Computed values

Within DFT-r2SCAN, CaCu<sub>4</sub>O<sub>3</sub> [Pmma] is found to have an enthalpy of formation of -1.11 eV atom⁻¹.

Within r²SCAN with HSE06 band edges, V<sub>Ba</sub> in Ruddlesden–Popper BaLa<sub>2</sub>In<sub>2</sub>O<sub>7</sub> is found to have a no. of unpaired e⁻ (charge -1) of 1 and a no. of unpaired e⁻ (charge -2) of 0.00.

Within DFT-r2SCAN, TiAl2Si2 [P-3m1] (on the lattice of ScAl2Si2) is found to have an average nearest-neighbor distance ⟨d<sub>NN</sub>⟩ of 2.540 angstrom and an average nearest-neighbor distance at the 6-coordinate Ti site of 2.799 angstrom.

amorphous Ge22Sb20S39Se19 was studied in r²SCAN+rVV10 (remark: a learned potential made the glass; this method failed its lab check; its conductivities tend to be low), where its vibrational thermal conductivity at 100 K in the Allen–Feldman model equals 0.154 W/(m·K), its vibrational thermal conductivity at 150 K in the Allen–Feldman model equals 0.167 W/(m·K), its vibrational thermal conductivity at 200 K in the Allen–Feldman model equals 0.174 W/(m·K), its vibrational thermal conductivity at 250 K in the Allen–Feldman model equals 0.177 W/(m·K), its vibrational thermal conductivity at 400 K in the Allen–Feldman model equals 0.182 W/(m·K) and its vibrational thermal conductivity at 500 K in the Allen–Feldman model equals 0.183 W/(m·K).

Within DFT-r2SCAN, BaAg<sub>4</sub>Ga<sub>2</sub> [Cmmm] is found to have a per-atom electron population of the occupied Ba(5p) states of 6.0, an occupied Ba 5p band centre relative to E<sub>F</sub> of -13.59 eV, a per-atom electron population of the occupied Ag(4d) states of 9.8, an occupied Ag 4d band centre relative to E<sub>F</sub> of -4.89 eV, a per-atom electron population of the occupied Ga(4s) states of 1.4 and an occupied Ga 4s band centre relative to E<sub>F</sub> of -6.34 eV.

Fe<sub>2</sub>V<sub>4</sub>O<sub>13</sub> [P2<sub>1</sub>/c] was studied in r²SCAN+U, where its 11 component of the elastic stiffness tensor in Voigt notation equals 77.2 GPa, its 12 component of the elastic stiffness tensor in Voigt notation equals 33.2 GPa, its 13 component of the elastic stiffness tensor in Voigt notation equals 14.3 GPa, its 22 component of the elastic stiffness tensor in Voigt notation equals 108 GPa, its 23 component of the elastic stiffness tensor in Voigt notation equals 34.0 GPa and its 33 component of the elastic stiffness tensor in Voigt notation equals 108 GPa.

Cs<sub>3</sub>RbOI<sub>2</sub> [Immm] (+2% equibiaxial strain in (001)) was studied in DFT-PBEsol, where its volume per atom equals 44.7 Å3/atom.

Within r²SCAN+D3(BJ)-ATM, Au<sub>Ge</sub> in a sheet of GeGaSbSe (1/9 substitution) (remark: doubtful) is found to have a total magnetization of the cell of 0.500 μ_B and a largest local magnetic moment (spin contribution) of 0.056 μ_B.

Within r²SCAN+rVV10, RbYPuBr6 [P-31c] is found to have an Y atomic magnetic moment μ(Y) of 0.06 μ_B and a Pu atomic magnetic moment μ(Pu) of 5.47 μ_B.

Within DFT-r2SCAN, Pd<sub>8</sub>SnGe<sub>2</sub> [C2/m] is found to have an EFG tensor eigenvalue V<sub>zz</sub> for Sn of -10.6 ×10²¹ V/m², an EFG asymmetry parameter η at the Sn site of 0.43, an EFG tensor eigenvalue V<sub>zz</sub> for Ge of -3.29 ×10²¹ V/m², an EFG asymmetry parameter η at the Ge site of 0.93, a Ge quadrupolar coupling constant C<sub>Q</sub> (absolute value) of 15.6 MHz and a Ge NQR frequency ν<sub>NQR</sub> (highest line) of 2.41 MHz.

Ca<sub>3</sub>Cr<sub>2</sub>O<sub>8</sub> [C2] was studied in r²SCAN + SOC, where its m<sub>orb</sub>(Cr) for M ∥ b equals -0.014 μ_B and its μ<sub>orb</sub> of Cr (spins ∥ [0.01 0 1]) equals -0.012 μ_B.

Within DFT-r2SCAN, Nb<sub>4</sub>C<sub>3</sub>As [P6<sub>3</sub>/mmc] is found to have an occupied As 4p band centre relative to E<sub>F</sub> of -4.16 eV.

CaRh<sub>2</sub>Zn<sub>2</sub>B [P4/mmm] was studied in DFT-r2SCAN, where its L* (CIELAB colour) equals 72, its CIELAB a* equals 1, its b* value equals 3 and its CIELAB chroma C* equals 3.

Within DFT-HSE06, neutral Al<sub>Y</sub> in YSc<sub>2</sub>Al [P4/mmm] (32-atom host supercell, chemical potentials taken from the elemental phases) (remark: doubtful: it includes the strain energy of another functional's geometry) is found to have an energy of formation of -0.40 eV.

Be<sub>B</sub> in SrB<sub>2</sub>O<sub>4</sub> [Pbcn] was studied in DFT-HSE06, where its (0/-) acceptor level above the valence band equals 1.75 eV and its (0/-) acceptor level below the conduction band equals 5.08 eV.

Within DFT-r2SCAN, Zr<sub>2</sub>Ag [Cmcm] is found to have a volume per atom of 21.0 Å3/atom. Measurements on Zr2Ag (I4/mmm) find a volume of 21.08 Å³/atom (diffraction).

Within DFT-r2SCAN, MoAl<sub>4</sub>C<sub>3</sub> [P6<sub>3</sub>/mmc] is found to have a volume per atom of 13.3 Å3/atom.

Ba2Au6AlGe [Immm] was studied in DFT-r2SCAN, where its partial DOS of Ba 5d states at E<sub>F</sub> per eV and Ba atom equals 0.42, its partial DOS of Au 5d states at E<sub>F</sub> per eV and Au atom equals 0.050, its partial DOS of Al 3p states at E<sub>F</sub> per eV and Al atom equals 0.35, its partial DOS of Ge 4s states at E<sub>F</sub> per eV and Ge atom equals 0.069 and its partial DOS of Ge 4p states at E<sub>F</sub> per eV and Ge atom equals 0.38.

Ti<sub>3</sub>NbPd<sub>2</sub> [P4/mmm] was studied in DFT-r2SCAN, where its free-carrier plasma energy without interband screening equals 4.40 eV, its minimum principal-axis bare plasma energy ħω_p,min equals 3.56 eV, its lowest volume plasmon energy E<sub>p</sub> equals 11.37 eV, its Q<sub>LSP</sub> (−ε′/ε″) at 633 nm equals 0.45, its opaque-surface solar absorptance α<sub>sol</sub> equals 37 % and its fraction of daylight transmitted by a 10-nm-thick film equals 28 %.

Within MS-PBEl, Ra<sub>2</sub>SeF<sub>2</sub> [I4/mmm] (remark: doubtful) is found to have a hole eff. mass (directional harmonic avg.) of 0.939 m_e.

FrZnAs [P-6m2] was studied in DFT-r2SCAN, where its C44 equals 13.18 GPa, its Poisson's ratio ν<sub>H</sub> in the Hill approximation equals 0.233, its polycrystalline longitudinal sound velocity equals 3.120 km s⁻¹, its transverse wave speed c<sub>T</sub> in a polycrystalline solid equals 1.842 km s⁻¹ and its Debye temperature derived from elastic moduli equals 191.9 K.

HgZnCd2Te4 [Pmm2] was studied in DFT-PBEsol, where its bulk modulus K equals 43 GPa.

Within PBEsol+U, FePO<sub>4</sub>-II is found to have an electronic dielectric constant of 4.75, an ionic dielectric constant of 9.95, a n of 2.18, a refractive index anisotropy (Δn) of 0.215, a normal-incidence reflectance below the band gap of 0.138 and an α<sub>el</sub> of 8.65 Å³ per formula unit. Experimentally, FePO4 (heterosite, Pnma) has a refractive index of 1.86 (at 589 nm, least principal value, natural mineral, may contain Mn).

Within DFT-r2SCAN, Cr<sub>2</sub>NiRh [Pmmn] is found to have an EFG tensor eigenvalue V<sub>zz</sub> for Cr of -1.15 ×10²¹ V/m², an EFG asymmetry parameter η at the Cr site of 0.38, a Cr quadrupolar coupling constant C<sub>Q</sub> (absolute value) of 4.18 MHz, a Cr NQR frequency ν<sub>NQR</sub> (highest line) of 2.14 MHz, an EFG tensor eigenvalue V<sub>zz</sub> for Ni of 1.65 ×10²¹ V/m² and an EFG asymmetry parameter η at the Ni site of 0.65.

Within DFT-r2SCAN, V4CuAlC2 [P-6m2] is found to have a L* (CIELAB colour) of 75, a CIELAB a* of -1, a b* value of -1 and a CIELAB chroma C* of 1.

Within r²SCAN+D3(BJ), C12H4Br4O2 [P21/c] (at 2 GPa) is found to have a longest C bond length in the first coordination shell of 1.464 angstrom and a ΔV/V of -9.722 %.

V<sub>3</sub>Se<sub>4</sub> [C2/m] was studied in DFT-r2SCAN, where its nearest-neighbour V–Se distance equals 2.51 angstrom.

alpha-Li<sub>3</sub>BN<sub>2</sub> was studied in DFT-r2SCAN, where its energy above the ground-state hull equals 0.0 meV per atom, its cohesive energy of the solid equals 4.37 eV atom⁻¹ and its crystallographic density D<sub>x</sub> equals 1.78 g/cm^3. In the lab, Li3BN2 (α, tetragonal, P42212) shows a density of 1.747 g/cm³ (calculated from X-ray cell).

TaPt2SSe5 [P3m1] (+0.8% biaxial strain in the (0001) plane) was studied in TM, where its average DOS within approximately ±0.2 eV of the Fermi level equals 0.271 states/eV per atom.

Pd2ZrIn [Fm-3m] was studied in DFT-PBEsol, where its volume per atom equals 17.4 Å3/atom.

Within r²SCAN + SOC, holes in Ag<sub>2</sub>CdZn<sub>3</sub>Ga<sub>2</sub>S<sub>8</sub> [P1] is found to have a thermopower at 900 K for a doping level of 1e+18 cm⁻³ of 749 uV/K, a thermopower at 900 K for a doping level of 1e+19 cm⁻³ of 551 uV/K, a thermopower at 900 K for a doping level of 1e+20 cm⁻³ of 354 uV/K and a thermopower at 900 K for a doping level of 1e+21 cm⁻³ of 169 uV/K.

Within r²SCAN with HSE06 band edges, H<sub>i</sub> in sodalite-type Mg<sub>4</sub>P<sub>6</sub>N<sub>12</sub>S is found to have a (+/-) transition level above the valence band of 3.94 eV and a (+/-) transition level below the conduction band of 2.41 eV.